Simulation summary

* monoclinic Mg2S4SeZn3 (010) surface (space group Cm): r2SCAN+rVV10 specific surface energy 0.68 J m⁻²
* WN(10-10) contact on AuI(001): r2SCAN+rVV10 with HSE06 band edges (remark: this method failed a lab check: a barrier's change between two metals on one substrate) ΦBn 1.90 eV, ΦBp 0.197 eV
* tetragonal silver copper iodide AgCu2I4 (space group P-42m), +2% (110) biaxial strain: GFN1-xTB (tight binding) computed band gap Eg 0.00 eV
* tetragonal calcium cobalt nitride CaCo2N2 (space group I4/mcm): DFT (r2SCAN) net magnetization 0.00 Bohr magnetons per atom
* MgZrSb2 (space group P-3m1): r2SCAN+rVV10 mean Bader basin volume V_Bader of Mg 6.6 Å3, mean Bader basin volume V_Bader of Zr 16.2 Å3, mean Bader basin volume V_Bader of Sb 39.3 Å3
* scheelite-type O4VY: DFT (r2SCAN) net magnetization 0.00 Bohr magnetons per atom
* zinc-blende AlAs (space group F-43m): GFN1-xTB (tight binding) mean atomic volume 21.7 Å³ per atom; vs measured: volume = 22.67 Å³/atom (diffraction)
* Cd2P2O7 (space group P-1): DFT (r2SCAN) Pugh ratio (K/G) 2.02, P-wave velocity VP 4.87 km s⁻¹, S-wave velocity VS 2.66 km s⁻¹, average sound velocity 2.97 km s⁻¹, Debye temp. 384 K, minimum lattice contribution to the thermal conductivity 1.1 W/mK
* Sc6Zr2Ag (space group P-62m): PET-OMat-S (machine-learned potential) elastic modulus C44 30.35 GPa, Poisson's ratio νH in the Hill approximation 0.317, longitudinal wave velocity of the polycrystalline aggregate 4.726 km s⁻¹, S-wave velocity of the polycrystalline material 2.448 km s⁻¹, elastic Debye temperature θD 285.7 K
* monoclinic rubidium sodium thorium telluride Rb2Na2ThTe4 (space group C2/m): r2SCAN+rVV10 electron DOS effective mass 1.6 m0, electron effective density of states (Nc) at 300 K 4.9e+19 cm⁻³, ΔE to next CB 0.73 eV, mh* 1.2 m0, valence band DOS mass 2.3 m0, hole effective density of states (Nv) at 300 K 8.9e+19 cm⁻³
* monoclinic rubidium mercury bromide RbHg5Br11 (space group C2/m): r2SCAN+rVV10 Vzz(Rb) -3.39 ×10²¹ V/m², η of the EFG at Rb 0.57, modulus of the rubidium nuclear quadrupole coupling e²Qq/h 10.9 MHz, highest nuclear quadrupole resonance frequency of rubidium 5.76 MHz
* orthorhombic cobalt silicide CoSi2 (space group Cmce): DFT (r2SCAN) unscreened Drude plasma frequency ħω_p 4.32 eV, minimum Drude plasma frequency over polarization directions 2.08 eV, absorptance averaged over the solar spectrum in the opaque limit 49 %, daylight transmittance of a 10 nm film 41 %, average interband ε₂ between 800 and 2500 nm 24; vs measured: CoSi2 (Fm-3m): plasma energy = 5.8 eV (optical)
* orthorhombic CuGaSeTe (space group I2_12_12_1): DFT (r2SCAN) modulus of rigidity 30 GPa, E 76 GPa
* hexagonal ILiO3 (space group P6_3): DFT (PBEsol) formation energy -1.00 eV per atom; vs measured: formation enthalpy = -120.31 kcal/mol, or -1.0434 eV/atom (298 K)
* tetragonal CdHg2SeTe2 (space group I-4m2): PBEsol+SOC bulk elastic modulus 45 GPa
* tetragonal intermetallic SrPd9Ga2 (space group I4_1/amd): DFT (r2SCAN) formation energy -0.53 eV per atom
* hexagonal manganese nitride Mn2N (space group P6_3/mmc), +1.2% (0001) biaxial strain: vdW-DF-cx N(E) within ~0.2 eV of EF 0.846 states/eV per atom, E(ε) − E(0) 4.843 meV atom⁻¹, average in-plane normal stress (+ tensile, − compressive) 7.488 GPa
* a-Hf30.9Si5.9O42.3N20.9: DFT (r2SCAN) (remark: a learned potential made the glass) static dielectric constant 19.042
* rhombohedral AgO12P3V2 (space group R-3c): r2SCAN+U electron DOS effective mass 20 m0, electron effective density of states (Nc) at 300 K 2.2e+21 cm⁻³, CB1–CB2 separation within the CBM spin channel 0.00 eV, mh* 4.8 m0, valence band DOS mass 7.4 m0, hole effective density of states (Nv) at 300 K 5e+20 cm⁻³
* tetragonal AsB2Mo5 (space group I4/mcm): DFT (r2SCAN) mean Bader basin volume V_Bader of Mo 13.7 Å3, mean Bader basin volume V_Bader of B 9.0 Å3, mean Bader basin volume V_Bader of As 16.1 Å3
* cubic perovskite O3SrTi, substitutional silicon impurity at the oxygen site (SiO), on 1 of 24 sublattice sites: M05-2X computed HOMO-LUMO gap 2.974 eV, total spin magnetic moment of the cell 2 Bohr magnetons, maximum local spin moment 0.550 Bohr magnetons
* tetragonal hafnium titanium oxide HfTiO4 (space group I4_1/a), substitutional nitrogen impurity at the oxygen site (NO): r2SCAN with HSE06 band edges (remark: further charges may be stable) E_ZPL (electron capture, initial charge 0) 3.25 eV, lattice reorganization energy λ (e⁻ capture, initial q = 0) 1.47 eV, mean phonon energy of the q → q − 1 electron-capture transition with q = 0 50 meV, classical electron capture barrier for charge state 0 0.54 eV, emission peak energy for radiative electron capture in charge state 0 1.78 eV, emission linewidth at 300 K for electron capture by the 0 charge state 0.74 eV
* trigonal iron silicide Fe2Si (0001) surface (space group P-3m1), top layer a half-occupied layer of Fe, then Si: DFT (r2SCAN) specific surface energy 1.76 J m⁻²
* GdCu2InO4 (space group P-3m1): DFT (r2SCAN) convex hull distance ΔE_hull 58 meV atom⁻¹, cohesive energy per atom 5.08 eV per atom, ρ 6.46 g/cc